- PuAgBa3S6 (space group No. 167): r2SCAN+rVV10 magnetic moment 0.00 Bohr magnetons per atom
- ZrCu2Ca2S5 (space group No. 12): r²SCAN average volume per atom 19.4 A^3/atom
- rock-salt CsF: AM05 compression modulus 22 GPa [experiment: bulk modulus = 25 GPa]
- Be2(BO3)(OH)·H2O (space group No. 1), at T = 300 K: r2SCAN+rVV10 median mean free path (MFP) of heat-conducting phonons 15 nm, median heat-carrier speed 4.4 km s⁻¹, median lifetime of heat-carrying phonons 3.3 ps
- Th4Sr2H13 (space group No. 25): r²SCAN compression modulus 73 GPa
- amorphous SrTiO3, interstitial Cu, mean over sites: HSE (remark: this method missed its lab check; a learned potential made the glass; only 2 of 6 sites gave a value) vertical charge transition level above the VBM, charge 0 to +1 2.52 eV, vertical trap depth below the conduction band edge for q = 0 → +1 2.28 eV, vertical charge transition level above the VBM, charge -1 to 0 2.65 eV, vertical trap depth below the conduction band edge for q = -1 → 0 2.15 eV
- SrCd2O3 (space group Cmmm), on the lattice of SrCu2O3: HSE12s (remark: doubtful) computed VBM–CBM gap 0.68 eV
- Nb3Tl2Br9 (space group No. 12), at T = 300 K: r2SCAN+rVV10 frequency below which phonons contribute 50% of κL 16 1/cm, frequency below which phonons contribute 90% of κL 40 1/cm
- PtRh2W (space group No. 139): r²SCAN bulk resistivity times mean free path along the axis where the product is largest 11.1 ×10⁻¹⁶ Ω m²
- GaLa3O6 (space group No. 36), vacant La site (Vac_{La}), Wyckoff site 8b, x = 0.19, y = 0.39, z = 0.04, growth conditions minimizing the defect formation energy: r2SCAN with HSE06 band edges E_form at the VBM (q = +3) 2.94 eV, E_form at the VBM (q = +2) 3.17 eV, E_form at the VBM (q = +1) 3.92 eV, E_form at the VBM (q = 0) 4.99 eV, E_form at the VBM (q = -1) 6.56 eV, E_form at the VBM (q = -2) 8.59 eV
- La3P2S (space group No. 164): r2SCAN+rVV10 shear modulus 47.3 GPa, Young's modulus (Y) 119 GPa, Poisson's ratio ν 0.25, D_calc 5.26 g cm⁻³, bulk modulus (K) 80.4 GPa, universal anisotropic index 0.95
- LiScO2 (space group I41/amd), Mg on Sc's site: r2SCAN with HSE06 band edges (remark: further charges may be stable) zero-phonon line (ZPL) for electron capture at q = 0 4.85 eV, E_rel (e⁻ capture at q = 0) 1.22 eV, average phonon energy for electron capture in charge state 0 66 meV, lower limit of the Huang-Rhys parameter for electron capture at q = 0 18.6, classical barrier for nonradiative electron capture in the 0 charge state 2.71 eV, PL peak position for radiative electron capture by the 0 charge state 3.63 eV
- C10H10N4O (space group No. 9): r2SCAN+rVV10 shifted to the HSE06 gap real part of the refractive index at 589 nm with the electric field 25° off the a axis 1.77, index of refraction along b at a wavelength of 589 nm 1.83, n at 589 nm along the indicatrix axis 16° from the crystallographic c axis 1.90
- Ba9As2Se6 (space group No. 58): r²SCAN magnetic moment 0.00 Bohr magnetons per atom
- ZnPt2Rh2 (space group No. 12): r²SCAN average volume per atom 14.3 A^3/atom
- Ga3ZnSc6 (space group No. 11): r²SCAN max. atomic-sphere spin moment ms 0.37 μ_B
- CrTb3Se6 (space group No. 58): r²SCAN TC without 4f moments 50 K, molecular-field ordering temperature without the contribution of the 4f moments 135 K, Weiss constant θ without 4f-electron moments 126 K, spin wave (SW) bandwidth WSW 47 meV, spin wave stiffness D 47 meV Å², exchange stiffness A 0.25 pJ/m
- FeSb3P6O24 (space group No. 146): r2SCAN+U Weiss temperature θW -0.54 K
- MgCu2-type Pt2Tm: BEEF-vdW (remark: 4f moments left out) magnetic moment 0.00 Bohr magnetons per atom
- half-Heusler BiIrHf (space group No. 216): r2SCAN+SOC (remark: The undoped crystal's own electrons and holes change the coefficient by 10 μV/K or more up to 10¹⁹ per cm³ at 300 K, up to 10²⁰ at 600 K and up to 10²⁰ at 900 K, and the second set's often at heavier doping and lower temperature too. Those values, of which some even have their sign reversed, hang on the gap, and on giving electrons and holes the same relaxation time. HSE06 gives these bands no gap) Seebeck coefficient S of the undoped material at room temperature -31 uV/K, Seebeck coefficient S of the undoped material at 600 K -25 uV/K, Seebeck coefficient S of the undoped material at 900 K -18 uV/K
- P4/mcc NbTe4(110) on C2/c Nb2O5(001): r2SCAN+rVV10 with HSE06 band edges (remark: this method failed a lab check: a barrier's change between two metals on one substrate) ΦBn 0.30 eV, ΦBp 3.81 eV
- orthorhombic AlInN2(100) [wurtzite (11-20)]/β-PbF2(110) heterointerface: r2SCAN+rVV10 with HSE06 band edges Ev(AlInN2) - Ev(PbF2) 1.83 eV, Ec(AlInN2) - Ec(PbF2) -1.08 eV
- MgGeB2O6 (space group No. 15), at T = 600 K: r²SCAN grain-interior phonon thermal conductivity parallel to a at 100 nm grain size 5.4 W/m·K, phonon thermal conductivity in the b direction inside one 100 nm grain 4.3 W/m·K, intragrain lattice thermal conductivity along c for a grain size of 100 nm 5.0 W/m·K
- (110)-oriented HfY2N3 surface (space group No. 139), slab thickness = 9.5 Å: r²SCAN average DOS within approximately ±0.2 eV of the Fermi level 0.192 states/eV per atom
- ZnSeO4 (space group I41/a): TM median energy of optical excitations 9.046 eV
- IrZrBa (space group No. 129): r²SCAN average net Bader charge per Ba atom 1.04 e, average net Bader charge per Zr atom 1.41 e, average net Bader charge per Ir atom -2.45 e
- V2NiO6 (space group No. 162): r2SCAN+U (remark: Some of its fitted couplings may be false, so none of these values can be relied on) Weiss temperature θW -52 K [experiment: V2NiO6 (P-1): Curie-Weiss temperature = 6.8 K (for Ni, from a Curie–Weiss fit, on a polycrystal)]
- C5H4O2N4 (space group P-1): r2SCAN+rVV10 average net Bader charge per C atom 1.27 e, average net Bader charge per H atom 0.35 e, average net Bader charge per O atom -1.24 e, average net Bader charge per N atom -1.32 e
- C8H6Cl3NO (space group Pc): r2SCAN+rVV10 electron effective mass for density of states calculations 3.3 m_e, NC (300 K) 1.5e+20 per cm³, gap to the next-higher conduction band 0.00 eV, mh* 5.0 m_e, hole density-of-states effective mass 5.8 m_e, effective density of states for holes at room temperature 3.5e+20 per cm³
- Ba5B4TeO14 (space group P4/mnc), at 300 K: r²SCAN lattice component of thermal conductivity (κl) 0.85 W/m·K, κL (isotopically pure) 0.86 W/m·K, κph with boundary scattering for 100 nm grains 0.79 W/m·K, lattice contribution to the thermal diffusivity 0.42 mm²/s, volumetric specific heat at constant volume 2.03 MJ/(m³ K), heat-capacity-weighted anharmonic phonon linewidth as a percentage of frequency 5.4
- Sn2TeS (space group No. 26): r2SCAN+SOC valence-band spin splitting Δv 10 meV, coefficient α of the SOC-induced valence-band spin splitting 0.35 eV Å, conduction-band spin splitting 14 meV, conduction-band spin-splitting coefficient α 0.46 eV Å
- (10-11)-oriented Mn2SrSb2 surface (space group No. 164), top layer Mn, then Sb, from the bulk band edges: HSE valence band maximum below the vacuum level 3.78 eV